Q: What does r2SCAN give for C2NbTi [P-3m1]?
A: The resistivity at 300 K is 49.5 μΩ cm.

Q: What does r2SCAN give for B4MoTi2 [Pmmn]?
A: The density is 5.82 g/cm³, the cohesive energy is 6.57 eV/atom and the states at Fermi level is 0.232 per eV per atom.

Task: estimate the r²SCAN+rVV10 result for Ni(NH3)2Cl2 [C2/m].
Answer: net magnetic moment 0.00 μB per atom

Q: What does PBEsol+DMFT at 600 K give for FeO [Pnma] (double counting: following, kelvin: 600)?
A: The magnetic ions' share of the states at the poorer edge of the gap by DMFT, taken as 0 if there is no gap or a wide band sets it is 0.0 %.

Task: estimate the HSE06 result for Pt2RbS3 [R-3m].
Answer: theoretical least direct gap 2.15 eV

Q: What does r2SCAN give for W2NiBeSi2 [Cmcm]?
A: The density is 11.54 g/cm³, the energy above competing phases is 28 meV/atom, the cohesive energy is 5.96 eV/atom and the states at Fermi level is 0.31 per eV per atom.

Task: estimate the PBE+D3(BJ) result for a sheet of GaS [R-3m] (4 layers).
Answer: cleavage energy 0.29 J/m²

Task: estimate the r²SCAN+rVV10 result for LaAgSiS4 [I-4].
Answer: formation energy -1.29 eV per atom

Q: What does HSE06 give for AuO2Sc [P63/mmc]?
A: The theoretical smallest direct gap is 2.989 eV.

Task: estimate the r2SCAN result for Ge2IrU [Immm].
Answer: theoretical band gap 0.00 eV

Q: What does r2SCAN give for AsBaMnSb [P4/nmm]?
A: The largest atomic moment is 4.06 μB, the magnetisation is 0.00 T, the size of the spin polarisation at Fermi level is 0.0 % and the lead of parallel spins over the best other order is -352 meV per magnetic atom.

Q: What does PBEsol give for zircon-type LuO4V [I41/amd] (pressure: 6 GPa)?
A: The lattice constant a is 6.920 Å, the lattice constant c is 6.129 Å, the density is 6.559 g/cm³, the mean distance to the nearest neighbour is 1.782 Å, the shortest distance from V to its first shell of neighbours is 1.699 Å and the longest distance from V to its first shell of neighbours is 1.699 Å.
Experimentally, LuO4V (zircon type, I41/amd) at ambient pressure has a density of 6.23 g/cm³. Experimentally, LuO4V (zircon-type, I41/amd) has a = 7.024, c = 6.229 Å (single crystal, 296 K, single-crystal X-ray diffraction).

Task: estimate the HSE06 result for AuHSr [P4/nmm].
Answer: theoretical band gap 0.96 eV

Task: estimate the PBEsol result for cubic Laves phase HfZn2.
Answer: resistivity at 300 K 68.9 μΩ cm

Task: estimate the r2SCAN result for hcp Zn (remark: doubtful).
Answer: resistivity from phonons at 300 K (in the basal plane) 8.759 μΩ cm
When it is measured, the resistivity is 5.9 μΩ cm (hexagonal, single crystal, in the basal plane, 298 K).

Q: What does r²SCAN+rVV10 give for KCl3 [P4/mmm]?
A: The theoretical least direct gap is 2.05 eV.

Q: What does HSE06+D3 give for LaOSe [Cmce]?
A: The theoretical least direct gap is 2.33 eV, the density is 6.47 g/cm³ and the energy above competing phases is 8 meV/atom.

Task: estimate the r²SCAN linear response result for Cr9PdRb2S16 [P1].
Answer: Curie-Weiss temperature by linear response 95 K

Task: estimate the PBE result for Ag2AlNi [F-43m] (same cell size and shape as NiCu2Al).
Answer: theoretical band gap 0.00 eV

Task: estimate the r2SCAN result for CdKTl [Imma].
Answer: net magnetic moment 0.00 μB per atom

Task: estimate the r2SCAN result for RbPdCrF6 [Imma].
Answer: density 4.20 g/cm³ and cohesive energy 4.08 eV/atom

Q: What does PBEsol give for B2Mg [P6/mmm] (same cell size and shape as LuB2)?
A: The mean distance to the nearest neighbour is 2.106 Å and the mean distance from the Mg site to its 12 nearest neighbours is 2.605 Å.

Q: What does DD-r²SCANH give for Na2H2S3O10F2 [P21212]?
A: The excess of the least direct gap over the band gap by DD-r2SCANH is 0.00 eV.

Task: estimate the HSE06 result for KSbSe2 [C2/c].
Answer: theoretical band gap 1.78 eV

Task: estimate the PBEsol result for C2TiV [R-3m].
Answer: density of states within about 0.4 eV of the Fermi level 0.399 states/eV per atom

Task: estimate the r2SCAN result for NaSbSe2 [Fd-3m].
Answer: density 4.89 g/cm³, energy above competing phases 37 meV/atom and cohesive energy 2.89 eV/atom
Experimentally, NaSbSe2 (β, NaCl type, high-temperature modification, Fm-3m) has a density of 4.68 g/cm³ (directly measured, not X-ray density).

Q: What does the Bethe-Salpeter equation (on r²SCAN's bands, from G0W0's gap) give for H4Mg3O9Si2 [P63cm]?
A: The theoretical photon energy of the first bright exciton (counted from G0W0's gap) is 7.45 eV.

Q: What does r2SCAN give for Ni2PrSi2 [I4/mmm]?
A: The volume is 15.8 Å³ per atom.
Experiment gives Ni2PrSi2 (I4/mmm) a volume of 15.72 Å³/atom (diffraction).

Q: What does PW91 give for MgZr3 [Pm-3m] (remark: doubtful)?
A: The mean Fermi velocity is 2.323 10⁵ m/s.

Q: What does r2SCAN give for BiPmPt [F-43m]?
A: The density is 11.59 g/cm³, the energy above competing phases is -140 meV/atom and the states at Fermi level is 0.01 per eV per atom.

Q: What does r²SCAN+U give for Fe2GeMn3O8 [R3m]?
A: The density is 5.09 g/cm³ and the energy above competing phases is 44 meV/atom.

Task: estimate the PBEsol result for cotunnite-type CaH2 [Pnma].
Answer: theoretical band gap 2.82 eV